Calculated properties

| Formula | Space group | Case | Method | Remark | Result | experiment |
|---|---|---|---|---|---|---|
| RuPdZnGa | #47 | - | DFT (r2SCAN) | - | mean Bader basin volume (Ru) 16.6 Å³; mean Bader basin volume (Pd) 16.1 Å³; mean Bader basin volume (Zn) 10.6 Å³; mean Bader basin volume (Ga) 11.4 Å³ | - |
| Ba2TbNbO6 | I4/m | - | DFT (r2SCAN) | - | distance to the next valence band 0.00 eV | - |
| HfRh$_3$Ga$_2$ | #164 | - | DFT (r2SCAN) | - | nearest neighbours (Rh–Ga) 2.53 Å; nearest neighbours (Hf–Rh) 2.69 Å | - |
| Zr$_3$Pd$_2$PtIn$_3$ | #189 | (10$\bar{1}$0)-oriented surface, top layer In, then Pd and, on the other side, top layer ZrPtIn, then In | DFT (r2SCAN) | - | mean surface energy 1.72 J/m²; mean tensile surface stress averaged over directions 2.1 N/m | - |
| Zr$_2$Ni$_7$ | #12 | - | DFT (r2SCAN) | - | colour CIELAB (L*) 81; colour CIELAB (a*) 2; colour CIELAB (b*) 3; colour CIELAB (C*) 4 | - |
| Ba$_2$GeTe$_2$Se$_2$ | #11 | - | r²SCAN+rVV10 shifted to the HSE06 gap | - | calculated onset above band gap 0.51 eV; onset of direct absorption at 10 per μm 2.56 eV; direct absorption at 589 nm 1.2 per μm; efficiency of an ideal solar cell 0.5 μm thick by direct absorption 20.8 % | - |
| ZrCl$_2$(0001) [R3m] with a PaAs(100) [Fm$\bar{3}$m] overlayer | - | - | r²SCAN+rVV10 with HSE06 band edges | this method failed a lab check: a barrier's change between two metals on one substrate | electron barrier 0.36 eV; hole barrier 1.01 eV | - |
| Ni5B3 | I4/mcm | - | r²SCAN, from the Fermi surface | - | mean plasma frequency 3.49 eV | - |
| SrCdAsI | #166 | +2% (0001) biaxial strain, out-of-plane dimension fixed | r²SCAN+D3(BJ) | - | mean distance to the nearest neighbour 3.013 Å; shortest distance from Cd to its first shell of neighbours 2.784 Å; longest distance from Cd to its first shell of neighbours 2.792 Å | - |
| CdBr$_2$(0001) [P6$_3$mc] [4H polytype] with an In(101) [I4/mmm] overlayer | - | - | r²SCAN+rVV10 | this method failed a lab check: work of separation | work of separation 0.23 J/m² | - |
| Mn$_2$CuGe$_2$ | #51 | - | DFT (r2SCAN) | - | energy of formation -0.08 eV/atom | - |
| Mg$_2$TiZn$_3$ | #123 | - | DFT (r2SCAN) | - | nearest neighbours (Ti–Zn) 2.71 Å; nearest neighbours (Mg–Zn) 2.81 Å | - |
| Fe$_6$RhPd$_{12}$ | #148 | - | DFT (r2SCAN) | - | electrons per atom (filled shells, Fe 3d) 6.5; band centre from the Fermi level (filled shells, Fe 3d) -3.53 eV; electrons per atom (filled shells, Rh 4d) 8.3; band centre from the Fermi level (filled shells, Rh 4d) -2.30 eV; electrons per atom (filled shells, Pd 4d) 9.3; band centre from the Fermi level (filled shells, Pd 4d) -3.19 eV | - |
| SrCoSeO$_6$ | #5 | - | r²SCAN+U shifted to the HSE06 gap | - | refractive index at 589 nm (at 13° from c) 2.05; refractive index at 589 nm (at 13° from a) 2.32; refractive index at 589 nm (along b) 2.36 | - |
| ordered ZnS$_{0.25}$Se$_{0.5}$Te$_{0.25}$ | #160 | (11$\bar{2}$0)-oriented surface, 10.0 Å thick film | DFT (PBEsol) | - | surface energy 0.33 J/m2 | - |
| In$_2$Cr$_2$F$_7$ | #65 | - | r²SCAN+U | - | energy of formation -2.36 eV/atom | - |
| LaCo$_2$GaN | #63 | - | r²SCAN + SOC | - | orbital moments (spins along c, La) -0.001 μB; orbital moments (spins along c, Co) 0.083 μB | - |
| ordered ZnSnSb$_{0.5}$P$_{1.5}$ | #5 | 600 K | r²SCAN+rVV10 | - | cubic forces at classical thermal displacements percent of harmonic 25; four phonon percent of heat carrying phonons scattering 25; tunnelling percent of conductivity 1 | - |
| Li$_2$O | #225 | - | BEEF-vdW | - | volume 8.3 Å³/atom | volume = 8.18 Å³/atom (diffraction) |
| RbCdP | #129 | - | DFT (PBEsol) | - | lowest optical phonon at the zone centre (negative if imaginary) 71.50 cm⁻¹ | - |
| SO2 | Ima2 | - | ωB97X | - | calculated band gap 10.18 eV | - |
| hexagonal Ni$_3$In | - | at a pressure of 8 GPa | PBEsol+DMFT | - | largest lasting moment of a d shell in the paramagnet 0.163 μB; largest instantaneous moment of a d shell 0.996 μB; mass enhancement of the quasiparticles 1.782 | - |
| C$_9$H$_{18}$AgClN$_6$S$_3$ | #161 | - | r²SCAN+rVV10 | - | field gradient Vzz (Ag) 8.06 ×10²¹ V/m²; field gradient's asymmetry (Ag) 0.00; field gradient Vzz (S) 20.9 ×10²¹ V/m²; field gradient's asymmetry (S) 0.35; quadrupole coupling size (S) 35.1 MHz; highest NQR line (S) 17.9 MHz | - |
| Ba$_3$Ta$_2$S$_8$ | #10 | - | HSE06 + SOC | - | undoped carriers of each sign (900 K) 1.8e+16 per cm³ | - |